First-principles data

Q: What does r²SCAN give for Ga2B5As2Sb5 (R3m) (remark: without LO-TO splitting)?
A: The highest zone-center phonon is 628 cm-1.

Q: What does r2SCAN and r2SCAN+rVV10 give for SrAg₂SnSe₄ (I222, orthorhombic)?
A: The electronic permittivity is 7.63, the ionic permittivity is 6.89, the refractive index is 2.76, the birefringence is 0.398, the reflectance below the gap is 0.219 and the electronic polarisability is 34.8 Å³ per formula unit.

Task: estimate the r2SCAN+rVV10 with HSE06 band edges result for P31c Si3N4(10-10) on Fd-3m MgAl2O4(110).
Answer: valence offset (film less substrate) 1.91 eV and conduction offset (film less substrate) 0.780 eV

Q: What does r2SCAN+rVV10 give for BaAg₃Al₂ (Cmcm, orthorhombic)?
A: The magnetic moment is 0.00 μB/atom.

Task: estimate the r2SCAN+U result for GdMnGe₂O₇ (Cmme, orthorhombic).
Answer: electron mass (along c) 4.9 m_e, electron mass (along a) 24 m_e and electron mass (along b) 44 m_e

Q: What does MS-B86bl give for ErLi₂Au₃ (P4/mmm, tetragonal) (remark: not the ground state; doubtful: the cell isn't fully relaxed)?
A: The density of states within about 0.2 eV of the Fermi level is 1.028 states/eV per atom, the spin polarisation near the Fermi level is -69.24 % and the largest spin moment on one atom is 2.502 μB.

Task: estimate the HSE06 result for wurtzite boron phosphide (P6₃mc, hexagonal) (-1.2% uniaxial strain parallel to [0001]).
Answer: theoretical band gap 1.84 eV
Measurements on unstrained BP (F-43m) find a band gap of 2.0 eV (300 K).

Task: estimate the r2SCAN + SOC result for holes in Zn3Al2Te6 (R3).
Answer: Seebeck coefficient at 300 K (doping 1e+18 per cm³) 521 μV/K, Seebeck coefficient at 300 K (doping 1e+19 per cm³) 325 μV/K, Seebeck coefficient at 300 K (doping 1e+20 per cm³) 141 μV/K and Seebeck coefficient at 300 K (doping 1e+21 per cm³) 34 μV/K

Q: What does r²SCAN give for ZrTiFe2Ir2Ga2 (I222)?
A: The density is 11.43 g/cm³, the mean distance to the nearest neighbour is 2.603 Å, the lattice constant a is 5.972 Å, the lattice constant b is 6.160 Å and the lattice constant c is 12.24 Å.

Task: estimate the r2SCAN+U result for HgCoNpO₆ (C2/c, monoclinic).
Answer: energy above hull 115 meV/atom and density 8.07 g/cm³

Task: estimate the AM05 result for Co4SiGe (Pmn21).
Answer: density of states within about 0.4 eV of the Fermi level 1.107 states/eV per atom, spin polarisation near the Fermi level -12.48 % and largest spin moment on one atom 0.437 μB

Q: What does r²SCAN give for Sc₃Pt₂Zn (P-3m1, trigonal)?
A: The volume is 17.9 Å³/atom.